First-principles data

crystal, symmetry, system, observed, theory, result
AgAuTe, C222, -, -, r²SCAN+rVV10, calculated band-gap energy 0.00 eV
MgB2C2, Cmce, -, -, diffusion Monte Carlo on cohesion (with LDA's fixed nodes), DMC cohesive energy 5.99 eV atom⁻¹
SnSb2, P-3m1, -, -, DFT-r2SCAN, mean atomic volume 29.0 Å3/atom
perovskite-type LuRh3B, -, -, -, DFT (LDA), calculated band-gap energy 0.00 eV
Sr9Dy4Ga2O18, P-3c1, -, -, DFT-HSE06, mean atomic volume 14.8 Å3/atom
Bi2Se3, P-3m1, -, "Bi2Se3 (tetradymite, R-3m): band gap 0.27 eV (298 K)", r²SCAN+rVV10, calculated band-gap energy 0.73 eV
MnFeS2, P-42c, -, -, DFT-r2SCAN, mean atomic volume 20.1 Å3/atom
LiMg3S2Br3, P3m1, -, -, r²SCAN+rVV10, volumetric mass density 3.26 g/cc; energy relative to the most stable decomposition products 59 meV atom⁻¹; cohesive energy per atom 3.62 eV atom⁻¹
CdSeO4, Cmcm, on the lattice of MgSeO4, -, PBE+D3(BJ), calculated smallest direct gap 2.469 eV
ScOI, P4/nmm, -, -, r²SCAN+D4, volumetric mass density 4.94 g/cc; energy relative to the most stable decomposition products 42 meV atom⁻¹
TaMoCl7, P4_2/mmc, -, -, r²SCAN+rVV10, heat of formation -1.38 eV atom⁻¹
Zr5CuSb3, P6_3/mcm, -, -, DFT-r2SCAN, mean atomic volume 20.8 Å3/atom
CaPt5Zn2, I4/mmm, -, -, DFT-r2SCAN, compression modulus 172 GPa
BaGd2F8, C2/m, -, -, DFT-r2SCAN, volumetric mass density 6.27 g/cc; energy relative to the most stable decomposition products -3 meV atom⁻¹; cohesive energy per atom 5.92 eV atom⁻¹
SrMnHf2O6, Pmn21, -, -, r²SCAN+U, largest atomic magnetic moment 4.29 Bohr magnetons; saturation magnetization 0.00 T; FM stabilisation energy against the most favourable competing order -8 meV per magnetic atom
Nb2PTe2, R-3m, -, -, r²SCAN+rVV10, ω_p (maximum over directions) 4.20 eV; plasma frequency spread Δω_p (max − min) 3.56 eV
Mn2ZnAs2, P2/m, -, -, "r²SCAN, averaged at 300 K", ⟨m_h*⟩ 0.53 m_e
cubic NbC, -, at 4 GPa, "NbC (Fm-3m) at ambient pressure: Debye temperature 790 K (calorimetric, T³ term of the low-temperature heat capacity); NbC (cubic, Fm-3m) at ambient pressure: Poisson's ratio 0.22 (293 K); NbC (rock salt, Fm-3m) at ambient pressure: C44 150 GPa (single crystal)", DFT-PBEsol, stiffness matrix element C44 184.8 GPa; polycrystalline Poisson's ratio ν (Hill average) 0.224; polycrystalline longitudinal sound velocity 8.968 km s⁻¹; isotropic aggregate V_S 5.351 km s⁻¹; θ_D^el 796.0 K
α-Mg2P2O7, -, -, -, DFT-r2SCAN, heat of formation -2.77 eV atom⁻¹
La2AuZn2Si, P-6m2, -, -, DFT-r2SCAN, heat of formation -0.66 eV atom⁻¹
RuCuTi2, P4/mmm, -, -, DFT-r2SCAN, lowest optical-branch frequency at the BZ center (negative for an imaginary mode) 143.3 1/cm
UNi4B2, P4_2/mnm, -, -, DFT-r2SCAN, heat of formation -0.31 eV atom⁻¹
BaSrB2O5, I4/mcm, -, -, DFT-r2SCAN, mean atomic volume 12.7 Å3/atom
Na3AlF6, R-3, no spin, -, r²SCAN+rVV10, calculated band-gap energy 7.62 eV
LuRhPb, P-62m, -, -, DFT-r2SCAN, calculated band-gap energy 0.00 eV
Cs2Ag3BH4, P3m1, -, -, r²SCAN+rVV10, width of the transparency window above the lowest plasmon 0.41 eV; width of the photon-energy range with indefinite permittivity 1.41 eV; C* (CIE L*C*h) 27; L* 79; CIE a* -6; yellowness (b*) 26
NaNiBO3, C2/c, -, -, r²SCAN+U, heat of formation -2.03 eV atom⁻¹
Ba2Pb, P4/nmm, -, Ba2Pb (Pnma): formation enthalpy -201 kJ/mol, DFT-PBE, heat of formation -0.49 eV atom⁻¹
L10 CoPt, -, -, "CoPt (phase not stated): Young's modulus 196.13 GPa (tempered after quenching, partly ordered)", DFT-r2SCAN, shear modulus μ 98 GPa; modulus of elasticity in tension 258 GPa
K2PdC2, P-3m1, +0.5% uniaxial strain along [0001], "unstrained K2PdC2 (P-3m1): smallest direct gap 2.55 eV (powder, diffuse reflectance)", HSE06@PBE, calculated smallest direct gap 2.373 eV
Cs2PbBr6, Fm-3m, -, -, HSEsol, "calculated smallest direct band-gap energy E_g,dir 1.36 eV; calculated SOC-corrected band gap 1.27 eV; volumetric mass density 4.88 g/cc; energy relative to the most stable decomposition products 17 meV atom⁻¹"
Bi2TeO6, P2_1/c, -, -, r²SCAN+D4, min. optical phonon freq. (Γ point) 33 1/cm; highest phonon frequency at Γ with the non-analytical term correction 797 1/cm; lowest principal static relative permittivity 21.82